First-principles data

## Zn5AuNi6 [P2/m], (001)-oriented surface, film thickness 18.7 Å
BEEF-vdW results
remark: doubtful: it includes the strain energy of another functional's geometry
γ_surf: 1.4 J m-2

## K2HfH6 [P-62m], +1.5% biaxial strain in the (0001) plane
HSE06+BSE results
binding energy of the lowest zero-momentum exciton: 1.086 eV
first bright exciton energy EX: 4.143 eV
refractive index at 589 nm including excitonic effects: 2.157

## P63/mmc NbSe2(0001) on Fd-3m Bi2Ir2O7(111)
r2SCAN+rVV10 results
interfacial work of separation: 0.86 J m-2
shortest interatomic distance across the interface: 2.58 Å
contact potential difference: 1.93 eV

## ordered Hf0.75Zr0.25O2 [P-1], interstitial hydrogen (H_i), defect formation energy minimized over growth conditions
r2SCAN with HSE06 band edges results
formation energy (EF = Eg/2): 1.00 eV

## LiPr2C2N4F3 [C2/c], neutral praseodymium vacancy (VPr), under praseodymium-rich conditions
DFT-r2SCAN results
energy of formation with atoms fixed at their unrelaxed positions: 14.43 eV
change in total magnetic moment excluding 4f moments: 1 μB

## CaGeS2 [Pm]
GW (G0W0 from HSE06) results
computed electronic band gap: 1.1 eV

## HgAg2SiS4 [I-42m], p-type carriers
HSE06 + spin-orbit coupling results
thermoelectric power at 900 K and a carrier density of 1e+18 cm⁻³: 729 μV/K
thermoelectric power at 900 K and a carrier density of 1e+19 cm⁻³: 531 μV/K
thermoelectric power at 900 K and a carrier density of 1e+20 cm⁻³: 335 μV/K
thermoelectric power at 900 K and a carrier density of 1e+21 cm⁻³: 159 μV/K

## Fe14Y2B [P42/mnm]
DFT-PBE results
volume per atom: 13 Å^3/atom
experiment: volume 13.54 Å³/atom (diffraction)

## ordered Ta0.25Nb0.75N [P21/m], under 3 GPa
DFT-PBEsol results
N(E) within ~0.4 eV of EF: 0.389 states/eV per atom

## Al2Zn3Ba [Cmcm]
DFT-r2SCAN results
incompressibility: 56 GPa

## barium metaantimonate [P-31m], (0001)-oriented surface, terminated by a half layer of Ba over 3 O, from the bulk band edges
DFT-r2SCAN results
surface electron affinity: 1.1 eV

## Al0.625Ga0.375As0.6875P0.3125/GaAs0.5P0.5 on GaAs0.5P0.5(001)
HSE06 + spin-orbit coupling results
conduction band discontinuity ΔEc (positive if higher in GaAs0.5P0.5): 0.320 eV
valence band discontinuity ΔEv (positive if higher in Al0.625Ga0.375As0.6875P0.3125): -0.225 eV
computed Eg(Al0.625Ga0.375As0.6875P0.3125): 1.910 eV
computed Eg(GaAs0.5P0.5): 2.005 eV